LaTe (space group Fm3̄m), on the lattice of InTe by DFT-PBEsol → density of states N(E) averaged over approximately E_F ± 0.2 eV 0.592 states/eV per atom, average electron speed at the Fermi level 7.355 10⁵ m/s
CdAlCl4 (space group R-3) by r2SCAN+D4 → average volume per atom 27.4 Å^3/atom
B2 RuV, +3.6% shear strain between [001] and [110] by DFT-PBEsol → calculated band-gap energy 0.00 eV; vs experimental value: unstrained RuV (CsCl type, Pm-3m): band gap = 0 eV (a metal, no gap)
cubic SrF₂ (space group Fm3̄m), -0.8% biaxial strain in the (001) plane by DFT-PBEsol (remark: without LO-TO splitting) → highest Γ-point phonon frequency 292 cm⁻¹; vs experimental value: unstrained SrF2 (fluorite, Fm-3m): highest zone-centre phonon = 383 cm⁻¹ (300 K)
RuVNbC (space group P6̄m2) by PET-MAD-S 1.6 (machine-learned potential) → lowest zone-center optical phonon frequency (negative if imaginary) 40.49 cm⁻¹
GaAlBr2Cl2 (space group Fmm2) by hybrid DFT (HSE06) → calculated band-gap energy 4.59 eV
Cu₂CaGe₂ (space group I4/mmm) by DFT (r2SCAN) → ρ_ph(300 K) along the best-conducting direction (r2SCAN) 7.24 micro-ohm cm, r2SCAN electrical resistivity anisotropy ratio (max/min) 1.67, electrical resistivity due to phonon scattering at 77 K, calculated with Ziman's formula and the r2SCAN functional 1.61 micro-ohm cm, phonon-limited (1/ρ)(dρ/dT) at T = 300 K from r2SCAN 0.36 % per K, Drude relaxation time at 300 K (r2SCAN) 13.8 fs, r2SCAN plasma frequency 5.99 eV
w-BN (space group P6₃mc), -1.2% biaxial strain in the (10-10) plane by HSE06@PBE → calculated minimum direct band gap 9.924 eV; vs experimental value: BN (hexagonal (h-BN), P63/mmc): smallest direct gap = 6.4 eV (film, 300 K, photocurrent spectroscopy)
VMnO₃ (space group P1̄) by r2SCAN+rVV10 → formation energy per atom -2.45 eV/atom
Bi₂Ca₃ (space group P3̄m1) by DFT (r2SCAN) → static relative permittivity 15.6
AuLaTe (space group Pnma) by DFT-PBE → calculated density 8.71 g cm⁻³, decomposition energy (negative if stable) 37 meV per atom, cohesive energy per atom 4.39 eV/atom
NaCl by DFT-PBEsol → hole eff. mass (directional harmonic avg.) 1.241 m_e, arithmetic mean of the Voigt and Reuss shear moduli 15.64 GPa, E_Hill 39.23 GPa, C11 56.95 GPa, C12 11.44 GPa; vs experimental value: shear modulus = 14.4 GPa (298 K), Young's modulus = 40 GPa (polycrystal, hot forged), C11 = 48.7 GPa (single crystal, 300 K), C12 = 12.4 GPa (rock-salt, single crystal, 298 K)
ordered K₁.₅Na₀.₅S (space group P4₂/mcm) by HSEsol → calculated smallest direct gap 3.22 eV, calculated density 1.87 g cm⁻³, decomposition energy (negative if stable) 40 meV per atom
GdNaCs₂Cl₆ double perovskite by r2SCAN+rVV10 → mean energy of the filled cesium p states -5.83 eV
La5B2N6 (space group C2/m) by r2SCAN+rVV10 → calculated density 6.62 g cm⁻³, decomposition energy (negative if stable) -9 meV per atom, cohesive energy per atom 6.41 eV/atom, electronic density of states at the Fermi level N(E_F) 0.09 per eV per atom; vs experimental value: La5B2N6 (monoclinic): density = 6.55 g/cm³ (X-ray density)
KHgAuC₃N₃ (space group C2/m) by DFT-PBEsol → formation energy per atom 0.19 eV/atom
AlZnAsSe (space group Pmm2) by DFT (r2SCAN) → magnetic moment per atom 0.00 μB/atom
Pt₃Se₅S (space group R3), atomically thin sheet, 1 layer by PBE+D3(BJ) → cleavage energy 0.64 J m-2
Cu₆RhAl (space group P6̄m2) by MACE-MPA-0 (machine-learned potential) (remark: without LO-TO splitting) → highest Γ-point phonon frequency 266 cm⁻¹
CaLiSb (space group Pnma) by r2SCAN+rVV10 → formation energy per atom -1.11 eV/atom
Fe₂Mn₃Se₆ (space group C2) by hybrid DFT (HSE06) → calculated smallest direct gap 1.65 eV
CoCa₄O₅ (space group R3̄m) by r2SCAN+U → calculated density 3.88 g cm⁻³, decomposition energy (negative if stable) 30 meV per atom
Pt, -1.2% biaxial strain in the (001) plane by EAM (force field) → strain-induced change in total energy 3.268 meV per atom, average in-plane normal stress (+ tensile, − compressive) -2.942 GPa
WLiCsBr₆ (space group Pmmm) by r2SCAN+rVV10 → maximum on-site magnetic moment 1.22 μ_B, saturation magnetisation μ_0M_s 0.00 T, energy of the lowest non-ferromagnetic order relative to the ferromagnetic state -59 meV per magnetic atom